First-principles data

Within DFT (r2SCAN), tetragonal CaMg3Rh4 (P4/mmm) is found to have an average volume per atom of 15.9 Å^3/atom.

tetragonal Zr2Ge3 (P4_2/nmc) (spin polarization neglected) was studied in DFT (r2SCAN), where its average volume per atom equals 18.5 Å^3/atom.

Within DFT (r2SCAN), monoclinic ordered La3Mg1.5Zn0.5 (P2_1/m) is found to have an average volume per atom of 31.4 Å^3/atom.

rhombohedral ordered Sc0.25Ga0.25Al0.5N (R3m) was studied in DFT (LDA), where its average volume per atom equals 11.4 Å^3/atom.

Within PBEsol+D3(BJ), rhombohedral Zn2In2S5 (R3m) is found to have an average volume per atom of 20.9 Å^3/atom. Measurements on Zn2In2S5 (R3m) find a volume of 22.00 Å³/atom (diffraction).

tetragonal KPb (I4_1/acd) was studied in DFT (r2SCAN), where its average volume per atom equals 40.1 Å^3/atom. Experiment gives KPb (I41/acd) a volume of 39.21 Å³/atom (diffraction).

orthorhombic YZn4Si2 (Cmmm) was studied in DFT (r2SCAN), where its average volume per atom equals 16.4 Å^3/atom.

tetragonal Rb2AgZnF6 (I4/mmm) was studied in DFT (r2SCAN), where its average volume per atom equals 15.4 Å^3/atom.

orthorhombic FrHgPo (Immm) was studied in r²SCAN+rVV10, where its average volume per atom equals 43.7 Å^3/atom.

Al5P4Sb (R3m) (-0.75% uniaxial strain along [0001]) was studied in DFT (PBEsol), where its average volume per atom equals 21.9 Å^3/atom.

orthorhombic Sc2TeSe2 (Immm) was studied in r²SCAN+rVV10, where its average volume per atom equals 26.6 Å^3/atom.

Within DFT (LDA), TaNb2Mn (Immm) is found to have an average volume per atom of 15.5 Å^3/atom.

Within DFT (r2SCAN), rhombohedral RbK2LaBr6 (R3) ((0001) in-plane biaxial strain of +1%) is found to have an average volume per atom of 42.0 Å^3/atom.

orthorhombic YSbTe4 (Pccm) was studied in optB86b-vdW, where its average volume per atom equals 29.7 Å^3/atom.

baddeleyite-type HfO2 was studied in DFT (r2SCAN), where its average volume per atom equals 11.5 Å^3/atom. Experiment gives HfO2 (P21/c) a volume of 11.53 Å³/atom (diffraction).

A random alloy of BP0.754As0.246 (F-43m) was studied in DFT (r2SCAN), where its average volume per atom equals 12.1 Å^3/atom.

orthorhombic Co3Ga2Ge2 (Immm) was studied in DFT (r2SCAN), where its average volume per atom equals 13.0 Å^3/atom.

Within DFT (r2SCAN), orthorhombic Ti3Sn (Cmcm) is found to have an average volume per atom of 18.0 Å^3/atom.

monoclinic CaCuO2 (P2_1/m) (at 4 gigapascals) was studied in hybrid DFT (HSE06), where its average volume per atom equals 12.0 Å^3/atom.

Within r²SCAN+rVV10, orthorhombic K2PtTeSe (Imm2) is found to have an average volume per atom of 29.1 Å^3/atom.

rhombohedral La2OSeF2 (R-3m) (at 4 gigapascals) was studied in DFT (r2SCAN), where its average volume per atom equals 17.8 Å^3/atom.

Within PET-MAD-S 1.6 (machine-learned potential), CsIF (I4/mmm) is found to have an average volume per atom of 34.4 Å^3/atom.

hexagonal Cs6ScS4 (P6_3mc) was studied in r²SCAN+rVV10, where its average volume per atom equals 39.2 Å^3/atom.

Rb2NaHoF6 (Fm-3m) was studied in DFT (r2SCAN), where its average volume per atom equals 17.1 Å^3/atom.